Measured properties

CuBr2 (C2/m, Z = 2, 293 K, diffraction) | lab-measured | cell volume V 153.5 Å³, or 25.58 Å³ per atom
Na2Co2B12O21 (C2/c, Z = 4, 295 K, diffraction) | lab-measured | cell volume V 1477 Å³, or 9.98 Å³ per atom